We ran r²SCAN on Hf6ZrNb in Amm2, #38 and found that its convex hull distance ΔE_hull is 85 meV atom⁻¹, its atomization energy per atom is 6.21 eV/atom, its N(E_F) is 0.85 per eV per atom, its γ_band is 16.08 mJ/(mol K²), its crystallographic density D_x is 11.9 g/cm^3 and its formation energy with SOC is 0.078 eV/atom.

We ran r²SCAN on Fe2Rh5Ir5 in P-1, #2 and found that its convex hull distance ΔE_hull is 29 meV atom⁻¹, its atomization energy per atom is 6.08 eV/atom, its N(E_F) is 0.95 per eV per atom, its γ_band is 26.9 mJ/(mol K²), its crystallographic density D_x is 16 g/cm^3 and its formation energy with SOC is -0.078 eV/atom.

When Fe2ZnC in R3m, #160 is calculated with r²SCAN, the convex hull distance ΔE_hull is 179 meV atom⁻¹, the atomization energy per atom is 4.44 eV/atom, the N(E_F) is 0.31 per eV per atom, the γ_band is 2.96 mJ/(mol K²) and the crystallographic density D_x is 7.49 g/cm^3.

We ran r²SCAN on Sc5RuAg4 in P4/mmm, #123 and found that its convex hull distance ΔE_hull is 10 meV atom⁻¹, its atomization energy per atom is 4.15 eV/atom, its N(E_F) is 0.63 per eV per atom, its γ_band is 14.9 mJ/(mol K²) and its crystallographic density D_x is 6.57 g/cm^3.

When NiAsF in P2/m, #10 is calculated with r²SCAN, the convex hull distance ΔE_hull is 214 meV atom⁻¹, the atomization energy per atom is 3.85 eV/atom, the N(E_F) is 0.07 per eV per atom, the γ_band is 0.45 mJ/(mol K²) and the crystallographic density D_x is 5.92 g/cm^3.

We ran r²SCAN on Hf4ZnC3 in P63/mmc, #194 and found that its convex hull distance ΔE_hull is 37 meV atom⁻¹, its atomization energy per atom is 7.09 eV/atom, its N(E_F) is 0.20 per eV per atom, its γ_band is 3.84 mJ/(mol K²), its crystallographic density D_x is 11.71 g/cm^3 and its formation energy with SOC is -0.871 eV/atom.

When K3Pu3SnSe8 in R-3m, #166 is calculated with r²SCAN+rVV10, the convex hull distance ΔE_hull is 31 meV atom⁻¹, the atomization energy per atom is 4.13 eV/atom, the N(E_F) is 0.52 per eV per atom, the γ_band is 18.4 mJ/(mol K²), the crystallographic density D_x is 5.69 g/cm^3 and the formation energy with SOC is -1.520 eV/atom.

In the lab, CeRu2Si2 (I4/mmm) shows a Sommerfeld coefficient of 350 mJ/(mol K²) (tetragonal, approximate, zero field). When CeRu2Si2 in I4/mmm, #139 is calculated with r²SCAN, the convex hull distance ΔE_hull is 0.0 meV atom⁻¹, the atomization energy per atom is 6.12 eV/atom, the N(E_F) is 0.64 per eV per atom, the γ_band is 7.50 mJ/(mol K²) and the crystallographic density D_x is 7.72 g/cm^3.

When Li3Np3TiS8 in R-3m is calculated with r²SCAN, the convex hull distance ΔE_hull is 39 meV atom⁻¹, the atomization energy per atom is 4.90 eV/atom, the N(E_F) is 0.10 per eV per atom, the γ_band is 3.5 mJ/(mol K²), the crystallographic density D_x is 5.29 g/cm^3 and the formation energy with SOC is -1.792 eV/atom.

We ran r²SCAN on Hf2Mo3Si in P63/mmc and found that its convex hull distance ΔE_hull is 88 meV atom⁻¹, its atomization energy per atom is 6.08 eV/atom, its N(E_F) is 0.70 per eV per atom, its γ_band is 9.90 mJ/(mol K²), its crystallographic density D_x is 10.85 g/cm^3 and its formation energy with SOC is -0.367 eV/atom.

We ran r²SCAN on LaFe2Al in Pmma, #51 and found that its convex hull distance ΔE_hull is 68 meV atom⁻¹, its atomization energy per atom is 4.38 eV/atom, its N(E_F) is 0.59 per eV per atom, its γ_band is 5.60 mJ/(mol K²) and its crystallographic density D_x is 6.02 g/cm^3.

We ran r²SCAN on Rh5Ga2Al in Pbam, #55 and found that its convex hull distance ΔE_hull is 16 meV atom⁻¹, its atomization energy per atom is 5.20 eV/atom, its N(E_F) is 0.57 per eV per atom, its γ_band is 10.72 mJ/(mol K²) and its crystallographic density D_x is 10.37 g/cm^3.

When BaPdAuIn in R3m, #160 is calculated with r²SCAN, the convex hull distance ΔE_hull is 64 meV atom⁻¹, the atomization energy per atom is 3.67 eV/atom, the N(E_F) is 0.47 per eV per atom, the γ_band is 4.44 mJ/(mol K²), the crystallographic density D_x is 8.57 g/cm^3 and the formation energy with SOC is -0.680 eV/atom.

We ran r²SCAN on Mg10Zn3Ga3 in P-62m, #189 and found that its convex hull distance ΔE_hull is 42 meV atom⁻¹, its atomization energy per atom is 1.97 eV/atom, its N(E_F) is 0.34 per eV per atom, its γ_band is 13.0 mJ/(mol K²) and its crystallographic density D_x is 3.44 g/cm^3.

We ran r²SCAN on NdRu3B2 in P6/mmm, #191 and found that its convex hull distance ΔE_hull is 40 meV atom⁻¹, its N(E_F) is 0.60 per eV per atom, its γ_band is 8.52 mJ/(mol K²) and its crystallographic density D_x is 9.68 g/cm^3.

Measurements on PtCu3 (Pm-3m) find a formation enthalpy of -43.2 kJ/mol. When PtCu3 in I4/mmm, #139 is calculated with r²SCAN, the convex hull distance ΔE_hull is 0.0 meV atom⁻¹, the atomization energy per atom is 4.50 eV/atom, the N(E_F) is 0.29 per eV per atom, the γ_band is 2.72 mJ/(mol K²), the crystallographic density D_x is 12.81 g/cm^3 and the formation energy with SOC is -0.146 eV/atom.

We ran r²SCAN on Ba2CuH5 in I4mm, #107 and found that its convex hull distance ΔE_hull is 63 meV atom⁻¹, its atomization energy per atom is 2.90 eV/atom, its N(E_F) is 0.03 per eV per atom, its γ_band is 0.56 mJ/(mol K²) and its crystallographic density D_x is 4.58 g/cm^3.

When PaSiB in P-6m2, #187 is calculated with r²SCAN, the convex hull distance ΔE_hull is 13 meV atom⁻¹, the atomization energy per atom is 6.34 eV/atom, the N(E_F) is 0.43 per eV per atom, the γ_band is 3.03 mJ/(mol K²), the crystallographic density D_x is 9.88 g/cm^3 and the formation energy with SOC is -0.606 eV/atom.

We ran r²SCAN on EuZnSn in Pnma, #62 and found that its convex hull distance ΔE_hull is 8 meV atom⁻¹, its atomization energy per atom is 2.92 eV/atom, its N(E_F) is 0.30 per eV per atom, its γ_band is 2.13 mJ/(mol K²), its crystallographic density D_x is 7.49 g/cm^3 and its formation energy with SOC is -0.623 eV/atom.

When WMoNiP3 in C2/m, #12 is calculated with r²SCAN, the convex hull distance ΔE_hull is 66 meV atom⁻¹, the atomization energy per atom is 5.24 eV/atom, the N(E_F) is 0.41 per eV per atom, the γ_band is 5.82 mJ/(mol K²), the crystallographic density D_x is 8.52 g/cm^3 and the formation energy with SOC is -0.499 eV/atom.

When Sc2Mn2Zn15 in R-3m, #166 is calculated with r²SCAN, the convex hull distance ΔE_hull is 25 meV atom⁻¹, the atomization energy per atom is 2.12 eV/atom, the N(E_F) is 0.36 per eV per atom, the γ_band is 16.1 mJ/(mol K²) and the crystallographic density D_x is 6.87 g/cm^3.

When Ni2Cu3 in R-3m is calculated with r²SCAN, the convex hull distance ΔE_hull is 29 meV atom⁻¹, the atomization energy per atom is 4.17 eV/atom, the N(E_F) is 0.53 per eV per atom, the γ_band is 6.25 mJ/(mol K²) and the crystallographic density D_x is 9.33 g/cm^3.

We ran r²SCAN on Tb2Fe17N3 in R-3m and found that its convex hull distance ΔE_hull is 111 meV atom⁻¹, its N(E_F) is 0.41 per eV per atom, its γ_band is 21.3 mJ/(mol K²), its crystallographic density D_x is 7.92 g/cm^3 and its net non-4f magnetic moment is 44.35 μB per formula unit.

When MoMnPt14 in P4/mmm, #123 is calculated with r²SCAN, the convex hull distance ΔE_hull is 18 meV atom⁻¹, the atomization energy per atom is 5.75 eV/atom, the N(E_F) is 1.06 per eV per atom, the γ_band is 40.0 mJ/(mol K²), the crystallographic density D_x is 19.7 g/cm^3 and the formation energy with SOC is -0.214 eV/atom.